Calculated properties

marcasite-type ruthenium diantimonide
functional: DFT-HSE06
theoretical least direct gap: 0.90 eV
theoretical band gap with spin-orbit coupling: 0.52 eV
theoretical least direct gap with spin-orbit coupling: 0.91 eV
experiment: smallest direct gap 0.79 eV (orthorhombic marcasite-type, single crystal, along c, infrared reflectivity), band gap 0.3 eV (powder, 300 K, thermal activation of conductivity)

Au2BiSe (R-3m, no. 166)
functional: DFT-HSE06
volume: 23 Å³/atom

NaSc2BiO6 (R3, no. 146), at p = 8 GPa
functional: SevenNet-0 (machine-learned potential)
lowest optical phonon at the zone centre (negative if imaginary): 144.5 cm⁻¹

MgSiAsP (Cc, no. 9), As-site vacancy (V_As)
functional: r2SCAN with HSE06 band edges
transition level above valence band (0/-1): 1.21 eV
transition level below conduction band (0/-1): 0.66 eV

C11H17Br2N3Zn (P-1)
functional: r2SCAN+rVV10
mean Bader basin volume (N): 11.9 Å³
mean Bader basin volume (H): 6.4 Å³
mean Bader basin volume (Zn): 11.6 Å³
mean Bader basin volume (C): 9.3 Å³
mean Bader basin volume (Br): 39.3 Å³

Ba3ScBi3 (P21/c, no. 14), (100)-oriented surface, BaBi termination above Ba
functional: r2SCAN+rVV10
filled surface states above valence top: 0.11 eV
tensile surface stress averaged over directions: 0.5 N/m

C10H8Br4Cu2S8 (P21/c, no. 14)
functional: r2SCAN+rVV10
bulk modulus: 16 GPa

beryllium silicon nitride (Pmc21, no. 26)
functional: DFT-HSE06
theoretical least direct gap: 6.98 eV

Na2CaPuSe4 (P2/m, no. 10)
functional: r2SCAN+rVV10
hole mass (along [10−1]): 1.8 m_e
hole mass (along [101]): 3.0 m_e
hole mass (along b): 17 m_e

K2MgSnSe4 (I-42m, no. 121)
functional: r2SCAN+rVV10
bulk over shear modulus: 1.59
longitudinal sound speed: 3.46 km/s
transverse sound speed: 2.02 km/s
mean sound speed: 2.25 km/s
Debye temperature: 221 K
minimum lattice thermal conductivity: 0.46 W/(m K)

Hg2GeTe4 (I-4, no. 82)
functional: DFT-r2SCAN
volume: 34 Å³/atom

CuCdF4 (I4/mcm, no. 140)
functional: DFT-r2SCAN
elongation of the equilibrium shape: 1.4
flatness of the equilibrium shape: 1
share of the equilibrium shape on its main form of face: 46 %
mean surface energy of the equilibrium shape: 0.62 J/m²
formation energy of a 5 nm particle: -2.114 eV per atom
sphericity of the equilibrium shape: 0.91